Computed values

With r2SCAN, we obtain for Y₃ZrCo₈ (space group R3m) a density of 7.67 g/cm³.
In experiments on KAuSe (Cmcm), a = 6.494, b = 8.107, c = 6.672 Å (diffraction, on the paper's own axes). Calculations on KAuSe (space group Cmcm) with HSE06 yield a density of 5.519 g/cm³, a mean distance to the nearest neighbour of 2.734 Å, a lattice constant a of 6.582 Å, a lattice constant b of 8.139 Å and a mean distance from the K site to its 13 nearest neighbours of 3.735 Å.
In the lab, SiS2 (Ibam) shows a cohesive energy of 4.21 eV per atom (heats of formation). In the lab, SiS2 (orthorhombic, Ibam) shows a density of 2.04 g/cm³. Calculations on SiS₂ (space group P2₁/c) with r2SCAN+rVV10 yield a density of 2.23 g/cm³, an energy above competing phases of -460 meV/atom and a cohesive energy of 4.41 eV/atom.
Calculations on Sn₂SiC (space group P3m1) with PBEsol yield a density of 6.066 g/cm³, a mean distance to the nearest neighbour of 2.315 Å, a lattice constant a of 3.264 Å, a lattice constant c of 16.47 Å and a mean distance from the Sn site to its first shell of neighbours of 2.822 Å.
Calculations on amorphous Zn35Sn27In26Si12 oxide with r2SCAN+rVV10 (remark: a learned potential made the glass) yield a density of 5.980 g/cm³, a Young's modulus of 104 GPa, a mean coordination of the cations of 5.07, a mean bond length of 2.032 Å and a formation energy of -1.88 eV/atom.
With r2SCAN+rVV10, we obtain for amorphous Sn62Zn24Hf14 oxide (remark: a learned potential made the glass) a density of 6.86 g/cm³.
Calculations on SnMn₄Se₂Te₃ (space group I-4m2) with r2SCAN yield a density of 4.620 g/cm³, a mean distance to the nearest neighbour of 2.682 Å, a lattice constant a of 4.420 Å, a lattice constant c of 32.35 Å and a mean distance from the Sn site to its 4 nearest neighbours of 3.078 Å.
Calculations on amorphous Ge37As30S33 with r2SCAN+rVV10 (remark: a learned potential made the glass) yield a density of 4.121 g/cm³, a Young's modulus of 38.388 GPa, a mean coordination of 3.020, a mean bond length of 2.392 Å and a formation energy of -0.070 eV/atom.
With r2SCAN, we obtain for Ta₄Ga₂C₃ (space group P6₃/mmc) a density of 12.25 g/cm³, an energy above competing phases of -7 meV/atom, a cohesive energy of 7.30 eV/atom and a states at Fermi level of 0.11 per eV per atom.
With r2SCAN, we obtain for Zr₂Zn (space group I4/mmm) a density of 6.72 g/cm³, an energy above competing phases of 18 meV/atom, a cohesive energy of 4.48 eV/atom and a states at Fermi level of 0.945 per eV per atom.
Calculations on amorphous In₀.₃₈Ga₀.₃₃Zn₀.₂₉O₁.₃₅₅ with r2SCAN+rVV10 (remark: a learned potential made the glass) yield a density of 6.04 g/cm³.
With r2SCAN, we obtain for Al₁₈Co₁₃Mo₁₂W₅₇ glass (remark: a learned potential made the glass) a density of 14.073 g/cm³, a mean coordination of 12.562, a mean bond length of 2.796 Å and a formation energy of 0.244 eV/atom.
Calculations on Ta₄Si₃P (space group R-3m) with r2SCAN yield a density of 10.43 g/cm³, a mean distance to the nearest neighbour of 2.518 Å, a lattice constant a of 3.608 Å, a lattice constant c of 35.54 Å and a mean distance from the Si site to its 6 nearest neighbours of 2.590 Å.
In experiments on LaNbO4 (C2/c), the density is 5.906 g/cm³ (monoclinic, powder, X-ray density, XRD unit cell). With r2SCAN, we obtain for monoclinic LaNbO₄ a density of 5.87 g/cm³, an energy above competing phases of -83 meV/atom and a cohesive energy of 7.03 eV/atom.
With a learned potential, we obtain for amorphous Al₂O₃-SrO-SiO₂ (25 mol% SrO and 18.8 mol% SiO₂, balance Al₂O₃) a density of 3.109 g/cm³, a number density of 76.730 atoms/nm³ and a mean coordination of the cations of 4.706.
With r2SCAN, we obtain for LuMn₂Sn₂ (space group I4/mmm) (remark: not the ground state) a density of 7.890 g/cm³, a mean distance to the nearest neighbour of 2.821 Å, a lattice constant a of 4.252 Å, a lattice constant c of 12.16 Å and a mean distance from the Sn site to its 5 nearest neighbours of 2.710 Å.